Calculated properties

Sn<sub>4</sub>Pt<sub>3</sub>Ir [P2/m, #10]; r2SCAN; absorption cross section per unit volume of a small sphere in water from 400 to 700 nm 17 μm²/μm³; absorption cross section per unit volume of a small sphere in water from 700 to 1350 nm 7.4 μm²/μm³
FeVO<sub>4</sub>·H<sub>2</sub>O [P-1, #2]; r2SCAN+U; ΔE<sub>f</sub> -1.75 eV/atom
Ca2ScOsO6 [P21/c], at 300 K; r2SCAN; median MFP of heat-carrying phonons 40 nm; κ-weighted median phonon speed 3.5 km/s; κ-weighted median phonon relaxation time 10 ps
Mo2NiB2 [Immm]; r2SCAN+DMFT at 600 K with a fixed double counting; smaller of the magnetic-ion shares of the valence and conduction band edge states in DMFT, taken as 0 when no gap exists or a wide band sets it 0.00 %
Sc2Se3 [Fddd], (010) surface, 10.7 Å film; HISS; VBM depth below vacuum 6.19 eV
TiAl3-type Pd<sub>3</sub>V, double counting: fixed, bands: pbesol, kelvin: 600; PBEsol+DMFT at 600 K with a fixed double counting, paramagnetic; band gap of the paramagnetic state from DMFT 0.0 eV; DMFT mass renormalization 1.70; DMFT electronic specific heat coefficient per formula unit 14.5 mJ/(mol K²); largest long-lived local moment of the paramagnet along a single axis from dynamical mean-field theory 0.97 μB; largest equal-time local moment ⟨m_z²⟩^(1/2) from dynamical mean-field theory (DMFT) 2.16 μB
HoCo2Ge2 [I4/mmm]; r2SCAN (remark: 4f moments left out); maximum local magnetic moment 0.90 μB; magnetization 0.00 T; magnitude of the spin polarisation P at the Fermi energy 0.00 %; min(E<sub>non</sub>-FM) − E<sub>FM</sub> -27 meV per magnetic atom [observed: saturation moment per atom = 1.78 μB (in a saturating field, along c, 1.85 K, SQUID magnetization isotherm up to 70 kOe)]
GaN channel with an ErYO<sub>3</sub> dielectric; r2SCAN with hybrid band edges (remark: a learned potential made the glass; 4f levels left out); valence-edge offset (barrier for holes) 1.02 eV
Pd<sub>2</sub>Ni<sub>2</sub>Ti<sub>2</sub>HfAs<sub>4</sub> [Pm, #6]; r2SCAN; Hf-5d N(E<sub>F</sub>) per eV per Hf atom 0.21; Ti-3d N(E<sub>F</sub>) per eV per Ti atom 0.40; Ni-3d N(E<sub>F</sub>) per eV per Ni atom 0.14; Pd-4d N(E<sub>F</sub>) per eV per Pd atom 0.082; As-4s N(E<sub>F</sub>) per eV per As atom 0.004; As-4p N(E<sub>F</sub>) per eV per As atom 0.062
PtMg<sub>2</sub>O<sub>4</sub> [Imma, #74]; r2SCAN shifted to the HSE06 gap; energy at which direct absorption first reaches 1 per micrometre 3.86 eV; calculated absorption edge offset above E<sub>g</sub> 0.96 eV; absorption coefficient at 589 nm from direct transitions 0.00 per μm; limiting efficiency of a 0.5-micrometre-thick solar cell based on the direct absorption spectrum 0.4 %
AgPd<sub>4</sub>Sr<sub>2</sub>Ge<sub>3</sub> [P-4m2, #115]; r2SCAN; Im ε<sub>inter</sub> at ħω = 3 eV 7.2; Im ε<sub>inter</sub> at ħω = 5 eV 5.3
Mo6Na9O24Sc [R-3]; r2SCAN; V/N 15.4 Å^3/atom [observed: volume = 15.60 Å³/atom (295 K, diffraction)]
CaAgScF6 [P42nm]; r2SCAN; ω<sub>LO</sub>,max 564 cm^-1
KSb<sub>2</sub>Cl<sub>7</sub> [P-1, #2]; HSE06; calculated bandgap energy 4.28 eV
RhGeTe [Pbca]; r2SCAN+rVV10; incompressibility 124 GPa
C<sub>26</sub>H<sub>18</sub>Cl<sub>6</sub>FeN<sub>10</sub>S<sub>2</sub> [P-1, #2]; r2SCAN+rVV10; hole eff. mass (5° from a) 20 mₑ
MoMgF<sub>6</sub> [R-3, #148]; r2SCAN+U; highest lattice vibrational frequency 689 cm^-1; highest LO phonon frequency at Γ 689 cm^-1; average phonon frequency 292 cm^-1; Θ<sub>D</sub> from the first moment of the phonon DOS 560 K; max. phononic bandgap width 30 cm^-1; zero-point energy 54.3 meV atom⁻¹
Hf<sub>2</sub>BaLiF<sub>11</sub> [I4/m, #87]; HSE06; calculated E<sub>g</sub>^dir 9.06 eV; calculated E<sub>g</sub> (with SOC) 9.05 eV; calculated minimum direct band gap with spin-orbit coupling 9.05 eV
FeN3Sm2 [Immm]; HSE06 (remark: 4f levels left out); calculated E<sub>g</sub>^dir 1.18 eV
Eu3Lu2Sb3O14 [R-3m]; HSE06; calculated bandgap energy 0.00 eV
ZrLa<sub>2</sub>S<sub>5</sub> [Pnma, #62]; BLYP; ΔE<sub>f</sub> -2.04 eV/atom
USrRb<sub>2</sub>Te<sub>4</sub> [P2/m, #10]; r2SCAN+rVV10; m<sub>h</sub>* (∥ b) 0.40 mₑ; effective mass of holes at 6° to the bc-plane normal 4.7 mₑ; hole effective mass at 6 degrees from the crystallographic c direction 14 mₑ
As<sub>0.33</sub>Se<sub>0.28</sub>S<sub>0.39</sub> glass; r2SCAN+rVV10 (remark: a learned potential made the glass); vibrational specific heat (harmonic, T = 100 K) 0.258 kJ/(kg K); vibrational specific heat (harmonic, T = 150 K) 0.320 kJ/(kg K); vibrational specific heat (harmonic, T = 200 K) 0.354 kJ/(kg K); vibrational specific heat (harmonic, T = 250 K) 0.375 kJ/(kg K); vibrational specific heat (harmonic, T = 300 K) 0.387 kJ/(kg K); vibrational specific heat (harmonic, T = 400 K) 0.401 kJ/(kg K)
In<sub>4</sub>SrBa<sub>2</sub>O<sub>9</sub> [R32, #155]; PBEsol; ΔE<sub>f</sub> -2.03 eV/atom
SrCoAsO<sub>5</sub>H [P2<sub>1</sub>2<sub>1</sub>2<sub>1</sub>, #19]; r2SCAN+U and HSE06; C11 151 GPa; C12 60.7 GPa; C13 59.6 GPa; C22 126 GPa; C23 50.2 GPa; C33 195 GPa
AlGa<sub>5</sub>La<sub>2</sub> [Amm2, #38]; r2SCAN; calculated bandgap energy 0.00 eV
C<sub>24</sub>H<sub>32</sub>Br<sub>2</sub>N<sub>4</sub>O<sub>6</sub> [P-1, #2]; r2SCAN+rVV10; conduction-band effective mass 8.30 mₑ
RuRhSi2 [Cm]; r2SCAN; electric field gradient V<sub>zz</sub> at Ru -4.90 ×10²¹ V/m²; Ru quadrupolar asymmetry parameter η<sub>Q</sub> 0.44; magnitude of e²qQ/h at the Ru site 54.5 MHz; position of the highest-frequency peak in the ruthenium NQR spectrum 15.8 MHz; electric field gradient V<sub>zz</sub> at Rh 5.21 ×10²¹ V/m²; Rh quadrupolar asymmetry parameter η<sub>Q</sub> 0.76
Y3Rh2Cu [P4/mmm]; r2SCAN; width of the hyperbolic region 0.00 eV; average interband contribution to Im(ε) in the 800–2500 nm range 29
Pu<sub>2</sub>GaCsCl<sub>8</sub> [P2/m, #10]; r2SCAN+rVV10; Pu magnetic moment 4.79 μB
Sn<sub>4</sub>In<sub>2</sub>NiY<sub>2</sub> [Cmmm, #65]; r2SCAN; width of the hyperbolic region 0.00 eV; average interband contribution to Im(ε) in the 800–2500 nm range 36
CuCsS<sub>6</sub> [P-1, #2]; r2SCAN+rVV10; bulk-to-shear modulus ratio 2.15; longitudinal wave velocity 3.09 km/s; transverse speed of sound 1.65 km/s; average sound velocity 1.85 km/s; Debye temperature θ<sub>D</sub> 189 K; minimum lattice thermal conductivity 0.42 W/(m K)